Au2Ag3Pd5Sn2 in Cm, No. 8 by HSE → calculated band gap 0.00 eV
VCrNi8 in P4/m, No. 83, ε_biax = +2.4% in the (001) plane by HSE → calculated band gap 0.00 eV
NaBr in P63/mmc by HSE → calculated band gap 5.19 eV; vs experiment: NaBr (Fm-3m): band gap 7.1 eV
Ba2CePaN4 in P2/m by HSE → calculated band gap 0.00 eV
SrLa2BeO5 in Pna2_1, No. 33 by HSE → calculated band gap 5.55 eV
AgIn5Te8 in P-42m by HSE → calculated band gap 1.09 eV; vs experiment: band gap 1.11 eV (optical)
VCo5 in Cmmm, No. 65 by HSE → calculated band gap 0.00 eV
(Ti0.75Al0.25)2O3 in P-1, No. 2, disordered solid solution by HSE → calculated band gap 1.91 eV